Cu2Au2Bi (space group P4/mbm, no. 127) was studied in r2SCAN meta-GGA, where its density of electronic states at ε_F equals 0.27 per eV per atom.
Within r²SCAN shifted to the HSE06 gap, CuBS2 (space group P21, no. 4) is found to have a static index of refraction (electronic only) of 2.73, a high-frequency relative permittivity of 7.46, a refractive index at a wavelength of 589 nm of 3.38, a long-wavelength Δn of 0.201, a birefringence Δn at 589 nm of 0.598 and an energy at which direct absorption first reaches 1 per micrometre of 2.00 eV.
Sr3Ga2GeSi (space group Imm2) was studied in r2SCAN meta-GGA, where its interband part of Im ε(ω) at a photon energy of 0.5 eV equals 3.4, its interband part of Im ε(ω) at a photon energy of 0.75 eV equals 3.9, its interband part of Im ε(ω) at a photon energy of 1 eV equals 10, its interband part of Im ε(ω) at a photon energy of 1.25 eV equals 10, its interband part of Im ε(ω) at a photon energy of 1.5 eV equals 9.8 and its interband part of Im ε(ω) at a photon energy of 2 eV equals 13.
F on O's site next to Ga on Al's site in theta-Al2O3 (space group C2/m) was studied in HSE06 hybrid DFT, where its magnetic moment (q = +1) equals 0 μB and its magnetic moment (q = -1) equals 0 μB.
BaLaGaO4 (space group P212121, no. 19) was studied in an estimate of Ce³⁺'s light (r²SCAN+U ΔSCF and a learned potential's force constants), where its estimated ΔE_Stokes(Ce³⁺) equals 0.37 eV and its estimated spectral width of each of the two luminescence bands of trivalent cerium at 300 K equals 246 meV.
Within r2SCAN meta-GGA, CeCuF5 (space group C2/c) is found to have a Cu–F nearest-neighbor distance of 1.91 Å and a Ce–F nearest-neighbor distance of 2.23 Å.
Within r2SCAN meta-GGA, HfPSe (space group Immm, no. 71) is found to have a minimum P–P interatomic distance of 2.30 Å and a Hf–Se nearest-neighbor distance of 2.72 Å.
Within r2SCAN meta-GGA, SrNiGa (space group C2/m, no. 12) is found to have an EFG V_zz (Sr) of 4.25 ×10²¹ V/m², an asymmetry parameter η of the Sr EFG tensor of 0.51, a magnitude of the Sr quadrupole coupling constant of 31.4 MHz, a highest zero-field quadrupole resonance frequency of the Sr nuclei of 5.11 MHz, an EFG V_zz (Ni) of -0.85 ×10²¹ V/m² and an asymmetry parameter η of the Ni EFG tensor of 0.28.
Within r2SCAN meta-GGA, ordered In0.5Ga0.5AlO3 (space group C2/c, no. 15) (for T = 300 K) is found to have a phonon thermal conductivity (κ_ph) of 6.2 W/m·K, a monoisotopic lattice thermal conductivity of 6.2 W/m·K, a lattice contribution to the thermal conductivity with 100 nm grains of 4.0 W/m·K, a thermal diffusivity due to phonons of 2.5 mm²/s, an isochoric heat capacity per unit volume of 2.51 MJ/(m³ K) and a C_v-weighted anharmonic phonon linewidth as % of frequency of 2.4.
Within r²SCAN+rVV10, Rb2AgTaS4 (space group Fddd, no. 70) is found to have an EFG V_zz (Rb) of 1.69 ×10²¹ V/m², an asymmetry parameter η of the Rb EFG tensor of 0.24, a magnitude of the Rb quadrupole coupling constant of 5.44 MHz, a highest zero-field quadrupole resonance frequency of the Rb nuclei of 2.75 MHz, an EFG V_zz (Ag) of -5.18 ×10²¹ V/m² and an asymmetry parameter η of the Ag EFG tensor of 0.20.
Within r²SCAN+U, VPO4·2H2O (space group P21/c) is found to have a Pugh's ratio B/G of 1.93, a longitudinal speed of sound of 6.68 km/s, a v_t of 3.70 km/s, an average sound speed v_avg of 4.12 km/s, a Θ_D of 581 K and an amorphous limit of the lattice thermal conductivity of 1.8 W/m·K.
Within PET-OMat-S+D3(BJ) (machine-learned potential), the neutral Vac_N defect (next to 1 S and 1 V) in VS2N3Cl2 (space group P-1, no. 2) (relative to the pure elements, supercell of 32 atoms) is found to have a defect formation energy of -0.12 eV.
Within r²SCAN with HSE06 band edges, S on O's site in BaZnTe2O7 (space group Ama2) (site 8c at 0.01 0.14 0.69) (remark: further charges may be stable) is found to have a zero-phonon energy for electron capture at a centre of charge +2 of 1.82 eV and a classical CC-diagram barrier to nonradiative electron trapping by a defect of charge +2 of 0.01 eV.
Within r²SCAN+U+rVV10, MnZr2Cl6 (space group P-3m1, no. 164) is found to have a mean atomic volume of 21.7 A^3/atom.
CsGdCdSe3 (space group Cmcm, no. 63) was studied in r²SCAN+rVV10, where its mean net atomic charge of Cs from Bader analysis equals 0.81 e, its mean net atomic charge of Gd from Bader analysis equals 1.87 e, its mean net atomic charge of Cd from Bader analysis equals 0.65 e and its mean net atomic charge of Se from Bader analysis equals -1.11 e.
KNa2POS3 (space group Cm, no. 8) was studied in r2SCAN meta-GGA, where its lowest ω_opt(Γ) (< 0 if imaginary) equals 80.01 1/cm, its relative permittivity ε_r (electronic contribution, averaged over directions) equals 3.207 and its direction-averaged n(0) equals 1.791.